First-principles data

When Nb5VMo6 (space group Immm) is calculated with r2SCAN meta-GGA, the permittivity at 633 nm (ε1) is -2.3 and the permittivity at 633 nm (ε2) is 22. We ran r2SCAN meta-GGA on Sr2Au4Ge3As (space group P-4m2) and found that its elastic constant (C11) is 108 GPa, its elastic constant (C12) is 58.0 GPa, its elastic constant (C13) is 72.2 GPa, its elastic constant (C33) is 114 GPa, its elastic constant (C44) is 27.7 GPa and its elastic constant (C66) is 21.8 GPa. When MgCoGa2 (space group P21/c) is calculated with r2SCAN meta-GGA, the hydrostatic bulk modulus is 98.2 GPa. When ordered Mg0.5Cd0.5SnAs2 (space group I-4) is calculated with r2SCAN+rVV10 and r2SCAN (remark: signs depend on the cell's orientation), the piezoelectric stress coefficient (e14) is -0.07 C/m², the piezoelectric stress coefficient (e15) is 0.03 C/m², the piezoelectric stress coefficient (e31) is 0.02 C/m² and the piezoelectric stress coefficient (e36) is -0.01 C/m². We ran r2SCAN with HSE06 band edges on the Pt3Si/AlN (0001) interface (remark: this method failed its lab check) and found that its electron barrier is 3.06 eV and its hole barrier is 2.55 eV. When the Y6WO12 (10-11)/BeO (11-20) interface is calculated with r2SCAN+rVV10 with HSE06 band edges, the valence offset (film less substrate) is 0.472 eV and the conduction offset (film less substrate) is -4.71 eV. We ran r2SCAN+U on CaFeO2Cl (space group C2/m) (T/K = 300) and found that its median speed (heat carriers along the worst direction) is 1.7 km/s and its median lifetime (heat carriers along the worst direction) is 7.6 ps. When Cs2Ba3Cu2Sb2S10 (space group C2/m) is calculated with HSE06 hybrid DFT, the calculated least direct gap is 2.48 eV, the calculated band gap with spin-orbit coupling is 2.40 eV and the calculated least direct gap with spin-orbit coupling is 2.47 eV. When the MoP/ZnO (10-10) interface is calculated with r2SCAN meta-GGA, the interface energy is 1.67 J/m². When In2Bi2Se5 (space group P-3m1) (-4.5% (0001) biaxial strain, out-of-plane dimension fixed) is calculated with rVV10, the lowest optical phonon at the zone centre (negative if imaginary) is 34.53 cm⁻¹. We ran r2SCAN meta-GGA on Fe3Rh (space group Immm) and found that its plasma frequency is 5.76 eV, its rms Fermi velocity is 6.53 ×10⁵ m/s, its resistivity times mean free path is 11.7 ×10⁻¹⁶ Ω m², its lowest plasma frequency is 5.50 eV, its highest plasma frequency is 5.90 eV and its resistivity times mean free path along best axis is 11.1 ×10⁻¹⁶ Ω m². When 2H-WTe2 (space group P63/mmc) (+1.6% biaxial strain in the (0001) plane) is calculated with DFT-LDA, the lowest optical phonon at the zone centre (negative if imaginary) is 27.32 cm⁻¹. We ran r2SCAN meta-GGA on a dilute As solute in CoNiSi2 (space group P21) and found that its heat of solution of As is 1.45 eV, its heat of solution of As at saturation is 1.61 eV, its change of volume by one atom of As is 4.1 Å³ and its excess of the heat at saturation over that from the element is 0.17 eV. We ran r2SCAN meta-GGA on Sc2Ti2C3 (space group C2/m) and found that its resistivity times mean free path along worst axis is 38.5 ×10⁻¹⁶ Ω m² and its spin polarisation of current is -17 %. We ran GGA-PBEsol on Cu2HgTiS4 (space group I-42m) and found that its formation energy is -0.6 eV per atom. We ran r2SCAN meta-GGA on Y3Pd4P4 (space group Immm) and found that its bulk modulus is 103 GPa. We ran r2SCAN meta-GGA on Sc2FeGa3 (space group P63/mmc) and found that its field gradient Vzz (Sc) is 1.66 ×10²¹ V/m², its field gradient's asymmetry (Sc) is 0.14, its quadrupole coupling size (Sc) is 8.85 MHz, its highest NQR line (Sc) is 1.89 MHz, its field gradient Vzz (Fe) is 1.57 ×10²¹ V/m² and its field gradient's asymmetry (Fe) is 0.70. When CaZrSiO5 (space group C2/c) is calculated with HSE06 hybrid DFT, the electronic permittivity is 3.28, the refractive index is 1.81, the birefringence is 0.075, the reflectance below the gap is 0.083 and the electronic polarisability is 10.6 Å³ per formula unit. When electrons in Th2O(PO4)2 (space group Cmce) is calculated with r2SCAN+SOC (remark: The electrons are so heavy that they may hop rather than move in bands, which the calculation assumes), the Seebeck coefficient at 600 K (doping 1e+18 per cm³) is -814 μV/K, the Seebeck coefficient at 600 K (doping 1e+19 per cm³) is -616 μV/K, the Seebeck coefficient at 600 K (doping 1e+20 per cm³) is -418 μV/K and the Seebeck coefficient at 600 K (doping 1e+21 per cm³) is -226 μV/K. When SrCuScS3 (space group Cmcm) is calculated with r2SCAN+SOC (remark: The undoped crystal's own electrons and holes change the coefficient by 10 μV/K or more up to 10¹⁸ per cm³ at 900 K, and the second set's often at heavier doping and lower temperature too. Those values hang on the gap, and on giving electrons and holes the same relaxation time. r2SCAN usually makes a gap too narrow), the undoped Seebeck coefficient (600 K) is -99 μV/K and the undoped Seebeck coefficient (900 K) is -105 μV/K. When LiSnRuO4 (space group Imma) is calculated with r2SCAN meta-GGA, the states at the Fermi level per eV per atom of its element (Sn 5s) is 0.008, the states at the Fermi level per eV per atom of its element (Sn 5p) is 0.013, the states at the Fermi level per eV per atom of its element (Ru 4d) is 1.49 and the states at the Fermi level per eV per atom of its element (O 2p) is 0.090. We ran r2SCAN meta-GGA on Sc4AgInGa2 (space group R-3m) and found that its unscreened plasma energy of free electrons is 2.88 eV, its least unscreened plasma energy over polarisations is 2.73 eV, its lowest plasmon is 13.08 eV, its sunlight absorbed by an opaque piece is 47 %, its daylight through a 10 nm film is 25 % and its width of hyperbolic range is 0.00 eV. When ordered In0.6Al0.4Sb0.6As0.4 (space group Cm) ((001) biaxial strain, ε = -2%) is calculated with r2SCAN-L, the calculated smallest direct gap is 0.451 eV. When glassy 46SiO2–39.1HfO2–14.9Al2O3 (mol%) is calculated with r2SCAN with HSE06's shift (remark: a learned potential made the glass), the calculated Tauc gap is 6.110 eV and the refractive index at 633 nm is 1.725. We ran r2SCAN meta-GGA on barium magnesium tetrafluoride (space group Cmcm) and found that its bulk modulus is 60 GPa. In the lab, BaMgF4 (orthorhombic, Cmc21) shows a bulk modulus of 60.65 GPa (293 K, adiabatic, Hill average of single-crystal constants, ultrasonic pulse). We ran r2SCAN+U on BiMn2O2(AsO4) (space group Pnma) and found that its elastic constant (C44) is 36.4 GPa, its elastic constant (C55) is 28.7 GPa and its elastic constant (C66) is 21.0 GPa. When Zn3In2O6 (space group R3m) is calculated with PET-OMAD-S (machine-learned potential), the lowest optical phonon at the zone centre (negative if imaginary) is 51.84 cm⁻¹. When Nb3SeI3Br4 (space group P3m1) (T/K = 600) is calculated with r2SCAN+rVV10, the cubic forces at classical thermal displacements percent of harmonic is 22, the four phonon percent of heat carrying phonons scattering is 8 and the tunnelling percent of conductivity is 7. When Ca2AlGe (space group Amm2) is calculated with r2SCAN meta-GGA, the root-mean-square Fermi velocity is 4.85 10⁵ m/s, the plasma frequency along a is 1.68 eV, the plasma frequency along b is 3.89 eV and the plasma frequency along c is 1.35 eV. When LiAlMo2N4 (space group Pnnm) is calculated with r2SCAN meta-GGA, the formation energy is -1.0 eV per atom. We ran r2SCAN+rVV10 on AuSn2Sb (space group R3m) and found that its electrons per atom (filled shells, Au 5d) is 9.6, its band centre from the Fermi level (filled shells, Au 5d) is -4.92 eV, its electrons per atom (filled shells, Sn 5s) is 1.7, its band centre from the Fermi level (filled shells, Sn 5s) is -6.86 eV, its electrons per atom (filled shells, Sn 5p) is 2.4 and its band centre from the Fermi level (filled shells, Sn 5p) is -3.45 eV. We ran HSE06 hybrid DFT on La2Mo3O12 (space group C2/c) and found that its calculated band gap is 5.1 eV. Experiment gives La2Mo3O12 (C2/c) a band gap of 3.6 eV (crystalline La2Mo3O12 with isolated MoO4 tetrahedra, powder, diffuse reflectance).